Q: What does DFT-LDA give for GaBaSi (space group P-6m2)?
A: The average volume per atom is 25.5 Å³ per atom.

Q: What does r2SCAN+rVV10 give for BiMgO2F (space group P4mm)?
A: The average volume per atom is 13.9 Å³ per atom.

Q: What does r2SCAN meta-GGA give for HfTa3Pd2Sb6 (space group Fmm2)?
A: The average volume per atom is 20.8 Å³ per atom.

Task: estimate the r2SCAN meta-GGA result for Ir2NbGa (space group I4/mmm).
Answer: average volume per atom 15.0 Å³ per atom

Q: What does r2SCAN+rVV10 give for Na(CH4ON2)Cl·H2O (space group C2)?
A: The average volume per atom is 10.7 Å³ per atom.
As measured, Na(CH4ON2)Cl·H2O (C2) has a volume of 11.33 Å³/atom (293 K, diffraction).

Q: What does HSE06 hybrid DFT give for Zn2PN3 (space group Cmc21) (-2.4% uniaxial strain along [100])?
A: The average volume per atom is 10.4 Å³ per atom.

Q: What does PET-OMAD-S (machine-learned potential) give for AuZn3Pt4 (space group Fmm2)?
A: The average volume per atom is 14.7 Å³ per atom.

Q: What does DFT-LDA give for Zn2C (space group Fm-3m)?
A: The average volume per atom is 10.8 Å³ per atom.

Task: estimate the DFT (PBEsol) result for GaZnPd4Zr2 (space group P-3m1) (1 + 1 superlattice).
Answer: average volume per atom 16.7 Å³ per atom

Q: What does r2SCAN+rVV10 give for URb2Se2Br2 (space group I4/mmm)?
A: The average volume per atom is 37.3 Å³ per atom.

Task: estimate the DFT (PBEsol) result for SnMg2O4 (space group C2/m).
Answer: average volume per atom 12.7 Å³ per atom

Q: What does r2SCAN+rVV10 give for AlLa2Te (space group Cmcm)?
A: The average volume per atom is 32.1 Å³ per atom.